Calculated properties

Compound; Symmetry; System; Functional; Remark; Calculated bandgap [eV]; measured
cubic perovskite CsSnI3; -; -; HSE; -; 0.49; -
orthorhombic TiSiO4; Cmmm; (100) slab, 12.6 Å thick film; HSE; -; 2.87; -
4H-BaMnO3; -; -; HSE; not the ground state; 2.44; -
rhombohedral LiSmS2; R-3m; -; DD-RSH-CAM; 4f levels left out; 3.09; -
HfZrO4; P21/c; -; HSE; -; 5.37; -
tetragonal CsNa2BeCl5; I4/mcm; -; HSE; -; 6.01; -
hexagonal KBaAu4; P6/mmm; -; r2SCAN+rVV10; -; 0.00; -
orthorhombic BaCuScS3; Cmcm; -; an optimally tuned hybrid with spin-orbit coupling; -; 2.20; band gap 2.06 eV (powder, diffuse reflection spectroscopy)
tetragonal Cu2S; P4212; -; HSE; -; 0.00; Cu2S (P21/c): band gap 1.2 eV (p-type)
tetragonal LaGeSi; I-4m2; (100) slab, 6.4 Å thick film; GGA-PBE; -; 0.00; -
orthorhombic Ca4F7; Immm; -; HSE; -; 1.60; -
monoclinic Te3O8; C2; -; HSE; -; 2.91; -
tetragonal RbFeAs; P4/nmm; -; r²SCAN; -; 0.00; -
rhombohedral CaCN2; R-3m; -; PBE0@PBE; -; 5.61; -
tetragonal Pb2BiO2I3; P4mm; -; HSE; -; 0.99; -
zinc-blende ZnSe; -; -; DD-RSH-CAM with spin-orbit coupling; -; 2.97; band gap 2.7 eV (bulk)